## YAuOSe (Cmme)
r2SCAN shifted to the HSE06 gap results
n(0): 2.92
high-frequency dielectric constant ε∞: 8.53
n(589 nm): 3.62
static electronic birefringence: 0.176
birefringence value (Δn) at λ = 589 nm: 1.292
E_onset (direct absorption, α = 1/μm): 1.95 eV

## H6VO3F3 (R3m), at 6 GPa
r2SCANh results
net magnetic moment μ: 0.2 μB per atom

## HfZrO4 (P-4m2), electrons
HSE06 + spin-orbit coupling results
Seebeck coefficient at 300 K and a carrier concentration of 1e+18 cm⁻³: -496 μV K⁻¹
Seebeck coefficient at 300 K and a carrier concentration of 1e+19 cm⁻³: -301 μV K⁻¹
Seebeck coefficient at 300 K and a carrier concentration of 1e+20 cm⁻³: -129 μV K⁻¹
Seebeck coefficient at 300 K and a carrier concentration of 1e+21 cm⁻³: -77 μV K⁻¹

## CsAgIn2I8 (P-3)
r2SCAN+rVV10 results
main component Vzz of the EFG tensor at Cs: 0.102 ×10²¹ V/m²
ηQ(Cs): 0.00
size of the Cs NMR quadrupolar coupling CQ: 0.0085 MHz
highest ν_NQR(Cs): 0.0018 MHz
main component Vzz of the EFG tensor at Ag: -0.70 ×10²¹ V/m²
ηQ(Ag): 0.00

## InAu2Sb (Pm), -1.5% uniaxial strain along [010]
GGA-PBEsol results
atomic volume: 21 Å³ per atom

## CrSn2(001) (Fddd), Sn termination above Cr
r²SCAN results
vacuum work function: 4.2 eV

## Cu3Al (Pmmn), isolated P solute atom
r²SCAN results
remark: it replaces Al
dissolution energy at saturation: 1.14 eV
change in volume on solute incorporation: -0.7 Å³ per solute atom

## Rb6SrCl8 (Fm-3m)
HSE results
computed E_gap: 6.5 eV

## CoNiPd2 (P-1)
r²SCAN results
average Bader volume of Co: 10.7 Å3
average Bader volume of Ni: 11.0 Å3
average Bader volume of Pd: 15.3 Å3

## Sc2Fe5SiB2 (Pbam)
r²SCAN results
intraband plasma frequency: 2.09 eV
r.m.s. Fermi speed: 2.17 ×10⁵ m/s
electrical resistivity times electron MFP: 27.6 ×10⁻¹⁶ Ω m²
min. plasma freq.: 1.62 eV
ħω_p (max): 2.77 eV
ρλ product along the best axis: 17.1 ×10⁻¹⁶ Ω m²

## Y2NiIrAl (Imm2)
r²SCAN results
stiffness coefficient c44: 21.9 GPa
stiffness coefficient c55: 56.5 GPa
stiffness coefficient c66: 37.8 GPa

## YCuNiGe2 (I-4m2)
HSE results
remark: doubtful: it includes the strain energy of another functional's geometry
E_form: -0.7 eV/atom

## ordered LiMg0.5Cd0.5Sb (P-4m2)
LAK results
E_form: -0.5 eV/atom

## Na2PbGeSe4 (Cm), +2.25% biaxial strain in the (010) plane, other dimensions held
SevenNet-l3i5 (machine-learned potential) results
frequency of the lowest Γ-point optical mode (negative values denote imaginary frequencies): 38.28 cm^-1

## MgYAu2Cd2 (P-3m1)
r²SCAN results
atomic volume: 21 Å³ per atom

## ScRhAu4 (C2/m)
r²SCAN results
interband part of Im ε(ω) at a photon energy of 3 eV: 19
interband part of Im ε(ω) at a photon energy of 5 eV: 7.9

## C8H4KNO2 (P21/c)
r2SCAN+rVV10 results
rate of change of the band gap with pressure: -78.9 meV/GPa
computed volume deformation potential of the band gap aV: 1.19 eV
computed direct-gap volume deformation potential aV: 1.19 eV
bulk modulus B: 15.0 GPa

## MnFeCo2Ir2Ga2 (P-4m2)
r²SCAN results
incompressibility: 210 GPa

## CsPrCuTe3(131) (Cmcm)
r2SCAN+rVV10 results
E_surf: 0.4 J/m²

## cristobalite-type AlPO4 (I-4), +2.25% strain along the [100] axis, no transverse cell relaxation
HSE results
remark: doubtful: two programs disagree under PBEsol
average distance from each atom to its closest neighbor: 1.554 Å
d_min(P–first shell): 1.517 Å

## PbSnCuSe3 (P21/m)
GGA-PBEsol results
E_form: -0.4 eV/atom

## LiSrBS3 (Pnma)
an estimate of Ce³⁺'s light (r2SCAN+U ΔSCF and a learned potential's force constants, scaled to measurement) results
estimated Eem (Ce³⁺, 5d→4f): 2.54 eV

## In0.667Sc5.333WO12 (R-3), random alloy
HSE results
computed E_gap: 4.6 eV

## CaMg2Bi2 (P-3m1)
GGA-PBEsol results
frequency of the lowest Γ-point optical mode (negative values denote imaginary frequencies): 57.73 cm^-1
isotropic average of the lattice thermal conductivity tensor at 300 K: 4.064 W/m·K
lattice thermal conductivity perpendicular to the c axis at 300 K: 3.971 W/m·K
c-axis phonon thermal conductivity κph at T = 300 K: 4.249 W/m·K
Tr(κL)/3 at 300 K with zero isotopic mass variance: 4.083 W/m·K
expt.: thermal conductivity = 2.91 W/(m K) (polycrystal, 295 K, less the electrons' part, measured total less Wiedemann-Franz electronic part)